{"formula": "MgMn(HF₂)₂F₂", "sg": "P2₁/c", "xc": "r²SCAN+U", "ΔH_f [eV atom⁻¹]": -2.65}
{"formula": "KCuHfTeS2", "sg": "Cmcm", "xc": "r2SCAN", "magnetic moment [μ_B/atom]": 0.00}
{"formula": "LiSb₂O₃I", "sg": "P321", "xc": "HSE06", "computed band gap [eV]": 3.28}
{"formula": "NbNCl₂", "sg": "Imm2", "xc": "HSE06", "computed direct gap E_g^dir [eV]": 1.83}
{"formula": "ScCuPb", "sg": "Pnma", "xc": "r2SCAN", "incompressibility [GPa]": 83}
{"formula": "Heusler HfNi₂Al", "xc": "LDA", "near-Fermi-level density of states (DOS, window half-width ≈ 0.2 eV) [states/eV per atom]": 0.698, "Fermi-surface average of v_F [10⁵ m/s]": 4.001}
{"formula": "Sc4Ti3O12", "sg": "R-3", "xc": "LDA", "remark": "doubtful: it includes the strain energy of another functional's geometry", "ΔH_f [eV atom⁻¹]": -3.62}
{"formula": "LiSrBi₂", "sg": "P4/nmm", "xc": "r2SCAN", "volumetric mass density [g cm⁻³]": 7.01, "energy relative to competing phases [meV atom⁻¹]": 95, "density of states at the Fermi level [per eV per atom]": 0.58}
{"formula": "wurtzite BP", "sg": "P63mc", "case": "-3.6% biaxial strain in the (11-20) plane", "xc": "PBEsol", "a [Å]": 3.103, "lattice constant c [Å]": 5.085, "volumetric mass density [g cm⁻³]": 3.200, "mean nearest-neighbour distance [Å]": 1.900, "minimum distance from B to its nearest neighbors [Å]": 1.900, "d_max from B to its first coordination shell [Å]": 1.928, "experiment": "unstrained BP (sphalerite, F-43m): density = 2.9 g/cm³ (low-temperature form)"}
{"formula": "Li₃Au", "sg": "Fm3̄m", "xc": "PBEsol with the coupling to phonons", "Sommerfeld coefficient [mJ/(mol K²)]": 4.98}
{"formula": "WZrTi₂N₂", "sg": "Amm2", "case": "lattice fixed to that of HfZrTi₂N₂", "xc": "PBEsol", "near-Fermi-level density of states (DOS, window half-width ≈ 0.2 eV) [states/eV per atom]": 0.598, "polarization-averaged intraband plasma energy [eV]": 3.130, "ρ × λ (directional average) [10⁻¹⁶ Ω m²]": 15.50}
{"formula": "B₆O (hexaboron monoxide)", "sg": "R3̄m", "xc": "PBEsol", "softest optical mode frequency at q = 0 (negative if unstable) [cm^-1]": 370.7, "average lattice thermal conductivity at 300 K [W/(m·K)]": 241.7, "lattice thermal conductivity perpendicular to the c axis at 300 K [W/(m·K)]": 267.0, "κ_L,c(300 K) [W/(m·K)]": 191.0, "mean κ_lat of the monoisotopic crystal at T = 300 K [W/(m·K)]": 277.3}
{"formula": "Pb₂ZrSnO₆", "sg": "Pmm2", "xc": "PBEsol", "conduction-band effective mass [m₀]": 0.34}
{"formula": "LiAgVO4", "sg": "Imma", "xc": "r²SCAN+U", "remark": "the magnetic order is undecided", "site magnetic moment (max.) [μB]": 0.46, "net magnetization [T]": 0.14, "magnetic energy difference ΔE = E_other − E_FM (lowest-energy other order) [meV per magnetic atom]": 1}
{"formula": "Nb₂MoRu", "sg": "P4/mmm", "xc": "PBEsol", "softest optical mode frequency at q = 0 (negative if unstable) [cm^-1]": 123.4, "basal-plane ρ_e-ph at 300 K [μΩ-cm]": 12.62, "c-axis resistivity due to electron-phonon scattering at 300 K [μΩ-cm]": 14.00, "electron-phonon coupling constant λ": 0.255, "electron mean free path (EMFP) at 300 K [nm]": 14.94}
{"formula": "graphite (carbon)", "sg": "P6₃/mmc", "case": "(0001) biaxial strain, ε = -1.2%", "xc": "PBE+D2", "average volume per atom [Å^3/atom]": 8.2, "experiment": "unstrained C (P63/mmc): volume = 8.82 Å³/atom (diffraction)"}
{"formula": "ZnIn₂Se₂S₂", "sg": "C2", "xc": "vdW-DF-cx", "volumetric mass density [g cm⁻³]": 4.90}
{"formula": "TaNbMo₂Ni₁₂", "sg": "Pmm2", "xc": "MACE-MPA-0 (machine-learned potential)", "ΔH_f [eV atom⁻¹]": -0.21}
{"formula": "tetragonal LaOBiS₂", "case": "atomically thin sheet, number of layers: 2", "xc": "PBE+D3", "energy of cleavage [J/m2]": 0.75}
{"formula": "YCu₂Al", "sg": "Fm3̄m", "xc": "r²SCAN, for the best-conducting or the mean polarisation", "remark": "above a zero of ε1 at 2.07 eV that is too damped to count", "lowest plasmon energy for the most conductive or the average polarisation [eV]": 13.93}
{"formula": "VN (vanadium(III) nitride)", "sg": "P6̄2m", "case": "lattice fixed to that of TaN", "xc": "PBEsol", "intrinsic resistivity at 300 K [μΩ-cm]": 48.1, "experiment": "unstrained VN (fcc, Fm-3m): resistivity = 85 μΩ cm"}
{"formula": "ThAsSe", "sg": "P4/nmm", "case": "wavelength: 555, thickness: 200", "xc": "PBEsol", "minimum principal-axis plasma energy ħω_p,min [eV]": 1.46, "ratio of the second-largest to the largest principal plasma energy": 1, "reflectivity at 555 nm [%]": 31, "quasi-static Q_LSPR (−ε_1/ε_2) at 555 nm": 0.00, "L* value": 64, "a* (redness/greenness)": 3}
{"formula": "RhSbTe", "sg": "Pmn21", "xc": "r2SCAN", "average volume per atom [Å^3/atom]": 23.1}
{"formula": "brucite (MgH₂O₂)", "case": "uniaxially strained by -1% along [112̄0]", "xc": "PBE+D3(BJ)", "average volume per atom [Å^3/atom]": 7.8, "experiment": "unstrained MgH2O2 (P-3m1): volume = 8.20 Å³/atom (diffraction)"}